| crystal | symmetry | method | remark | result | experiment |
|---|---|---|---|---|---|
| Ce2In4GaBi | I4/mmm | r2SCAN | - | energy above competing phases 50 meV/atom; states at Fermi level 0.71 per eV per atom | - |
| LaMo6Se8 | R-3 | r2SCAN | - | energy of formation -0.9 eV/atom | - |
| cubic GaY₃Br₃ | Pm-3m | r2SCAN | - | resistivity at 300 K of a square wire 8 nm wide in r2SCAN 84.4 μΩ cm | - |
| cubic CsPbF3 | Pm-3m | r2SCAN | - | least direct gap in r2SCAN, from whose bands the model starts 3.24 eV | - |
| trigonal Be₂Cu₂Eu₃P₄ | P-3m1 | r2SCAN | - | density 5.98 g/cm³; energy above competing phases 22 meV/atom; cohesive energy 4.15 eV/atom; states at Fermi level 0.36 per eV per atom | - |
| monoclinic Ti₈Nd₈O₁₉Se₉ | C2/m | r2SCAN | 4f moments left out | net moment 0.0 μB/atom | - |
| orthorhombic ReCsN₂S | Pbcm | r2SCAN | - | density 4.45 g/cm³; cohesive energy 4.65 eV/atom | - |
| hexagonal CuYbGe | P6₃/mmc | r2SCAN | - | density 8.94 g/cm³; cohesive energy 3.88 eV/atom; states at Fermi level 1.58 per eV per atom | CuYbGe (hexagonal): density 9.49 g/cm³ (298 K) |
| LaYCu4H | P-6m2 | r2SCAN | - | net moment 0.0 μB/atom | - |
| CrTcAl2 | Fm-3m | r2SCAN | - | net moment 1.0 μB/atom | - |
| cubic BaAs | Fm-3m | r²SCAN+rVV10 | - | least plasma energy over polarisations 3.16 eV; share of sunlight that a flat surface absorbs 55 %; plasmonic quality −ε1/ε2 at 555 nm 0.00; reflectance at 555 nm 6 %; transmittance of daylight through a film 10 nm thick 84 %; contrast of the reflectance between polarisations at 555 nm 0 points | - |
| tetragonal Al₅MoTi₂ | P4/mmm | PBEsol | doubtful | electron-phonon coupling constant λ 0.475 | - |
| monoclinic Pb₆CdAuBa₂ | Cm | r2SCAN | - | lowest optical vibration 19 cm⁻¹; highest vibration at Γ, without the longitudinal shift 130 cm⁻¹; frequency of Ba in step with its own copies 50 cm⁻¹ | - |
| rhombohedral InGaS₃ | R-3 | r2SCAN | - | hole mass (harmonic mean over directions) 0.645 m_e | - |
| beta-MnSe | - | r2SCAN | - | energy of formation -0.9 eV/atom | MnSe (Fm-3m): formation enthalpy -160 kJ/mol (powder, vapour decomposition) |
| Hg4TeSe3 | P-43m | Stillinger-Weber (force field) | - | shear modulus (Hill average) 17.40 GPa; Young's modulus (Hill average) 46.68 GPa; highest zone-centre vibration of the computed cell 210.7 cm⁻¹; energy of mixing from HgTe and HgSe in the F-43m structure 6.603 meV/atom; Poisson's ratio (Hill average) 0.341; longitudinal speed of sound in a polycrystal 2.965 km/s | - |